When the Ti-Cu-Ga compound TiCu5Ga2 in P4/mmm, no. 123 is calculated with DFT-r2SCAN, the volume per atom is 12.8 Å3/atom. When the Y-Sc-Pd compound YSc4Pd5 in P4/mmm, no. 123 is calculated with DFT-PBEsol, the volume per atom is 18.1 Å3/atom. We ran r²SCAN+rVV10 on cesium terbium zinc selenide (CsTbZnSe3) in Cmcm, no. 63 and found that its volume per atom is 29.7 Å3/atom. In the lab, it shows a volume of 29.93 Å³/atom (153 K, diffraction). When CaRhGeSi2 in I4mm, no. 107 is calculated with DFT-r2SCAN, the volume per atom is 17.8 Å3/atom. We ran DFT-r2SCAN on DyNiGe in Pnma and found that its volume per atom is 17.5 Å3/atom. When InSeF in C2/m, no. 12 is calculated with SCAN+rVV10, the volume per atom is 21.1 Å3/atom. When the Mn-Ru-Zn-Ga compound MnRuZnGa in F-43m, no. 216 (ferromagnetic alignment) is calculated with DFT-r2SCAN, the volume per atom is 13.6 Å3/atom. When SbS2 in C2/m, no. 12 ((001)-plane biaxial strain: +3%) is calculated with r²SCAN+D3(BJ), the volume per atom is 24.3 Å3/atom. When Cu2ZnSiSSe3 in Cm is calculated with DFT-PBEsol, the volume per atom is 20.0 Å3/atom. When BeHg5Se4Te2 in P3m1 is calculated with DFT-r2SCAN, the volume per atom is 29.5 Å3/atom. We ran PET-MAD-S 1.6 (machine-learned potential) on calcium magnesium phosphide (CaMg5P4) in P-3m1, no. 164 and found that its volume per atom is 20.5 Å3/atom. When SiGe7 in P-4m2 is calculated with DFT-PBEsol, the volume per atom is 22.4 Å3/atom. When VFe2Al in Fm-3m (+0.5% biaxial strain in the (001) plane) is calculated with DFT-r2SCAN, the volume per atom is 11.4 Å3/atom. When lithium calcium phosphide (LiCaP) in P63/mmc, no. 194 is calculated with MACE-MPA-0 (machine-learned potential), the volume per atom is 19.3 Å3/atom. We ran DFT (LDA) on MgGeP2O8 in C2/m (-2% uniaxial strain along [001]) and found that its volume per atom is 10.0 Å3/atom. We ran DFT-r2SCAN on Fe4CoAs2Se2 in Cm, no. 8 and found that its volume per atom is 16.3 Å3/atom.